Calculated properties

Task: estimate the LDA result for ZnCd2S2Te (I-4m2).
Answer: mean electron mass 0.09 m_e

Q: What does PET-MAD-S 1.6 (machine-learned potential) give for HfTi4N5 (I4/mmm)?
A: The shear modulus (Hill average) is 146.7 GPa, the Young's modulus (Hill average) is 366.4 GPa, the elastic constant C11 is 436.2 GPa, the elastic constant C12 is 206.8 GPa, the elastic constant C13 is 99.25 GPa and the elastic constant C33 is 505.4 GPa.
In experiments on Ti0.8Hf0.2N (alloy, Fm-3m), the Young's modulus is 447 GPa (film, Berkovich nanoindentation).

Q: What does optB86b-vdW give for PdNiCaGeSi (Pma2) (2 + 2 superlattice)?
A: The calculated band gap is 0.00 eV.

Task: estimate the PBEsol result for Mg2C3(010) (C2/m) (11.6 Å film).
Answer: surface ionization energy 4.27 eV